DFT-r2SCAN run on iron monosilicide (space group P21/c) finished: bulk modulus K = 192 GPa; vs measured: FeSi (phase not stated): bulk modulus = 172 GPa (isothermal, K' fixed at 4.0, P-V-T X-ray diffraction)
rVV10 run on HfTeHI (space group R3m) finished: electron effective mass m* = 0.50 m_0
DFT-HSE06 run on AgMg2F5 (space group Cmcm) finished: ε_∞ = 2.16, real part of the refractive index = 1.47, double refraction = 0.014, reflectivity below the band gap = 0.036, optical polarizability = 6.57 Å³ per formula unit
DFT-r2SCAN run on PtGa (space group P63/mmc) finished: ⟨q_Bader⟩(Pt) = -0.82 e, ⟨q_Bader⟩(Ga) = 0.82 e
r2SCAN+U run on Ni7(TeO3)6Cl2 (space group R-3) finished: conduction-band density-of-states effective mass = 8.2 m_0, N_c at 300 K = 5.8e+20 cm^-3, energy distance to the next-lowest conduction band with the same spin orientation = 0.00 eV, effective mass of a hole (m*_h) = 4.4 m_0, hole DOS mass m_dh = 3.4 m_0, effective density of states in the valence band at 300 K = 1.6e+20 cm^-3
DFT-r2SCAN run on gamma-eucryptite (LiAlSiO4) finished: root-mean-square displacement of Li along one axis at 298 K = 0.116 Å, root-mean-square displacement of Al along one axis at 298 K = 0.074 Å, root-mean-square displacement of Si along one axis at 298 K = 0.071 Å, root-mean-square displacement of O along one axis at 298 K = 0.091 Å
DFT-r2SCAN run on DyNiSb2 (space group P4/nmm) finished: ε_2^inter(0.5 eV) = 98, ε_2^inter(0.75 eV) = 54, ε_2^inter(1 eV) = 30, ε_2^inter(1.25 eV) = 23, ε_2^inter(1.5 eV) = 14, ε_2^inter(2 eV) = 8.7
r2SCAN+U run on Na2CoF4 (space group Pbam) finished: first-neighbor distance r(Co–F) = 2.00 Å, first-neighbor distance r(Na–F) = 2.28 Å
TM run on RbLaF4 (space group P4/mmm) finished: electron effective mass m* = 0.64 m_0
DFT-HSE06 run on Rb2Ni(SO4)2·6H2O (space group P21/c) finished: theoretical electronic band gap = 6.36 eV
DFT-r2SCAN run on Na2GdCl5 (space group Pnma) finished: local magnetic moment on Gd = 6.96 μB
DFT-HSE06 run on HfZrNbS6, two-dimensional (2D) nanosheet finished: DOS within ~0.4 eV of E_F = 0.375 states/eV per atom
optB86b-vdW run on copper zinc silicon sulfide (space group Pmn21) finished: cell volume per atom = 18.1 Å³ per atom; vs measured: volume = 18.26 Å³/atom (296 K, diffraction)
DFT-r2SCAN run on La5RuSn2 (space group Pbam), (110) surface, ending in Sn over half a plane of La and Sn finished: work function = 3.28 eV
DFT-PBEsol run on Mo3GaC2 (space group P63/mmc) finished: heat of formation = -0.10 eV atom⁻¹
DFT-r2SCAN run on Zr3Mo (space group Imm2) finished: ε_2^inter(3 eV) = 21, ε_2^inter(5 eV) = 9.7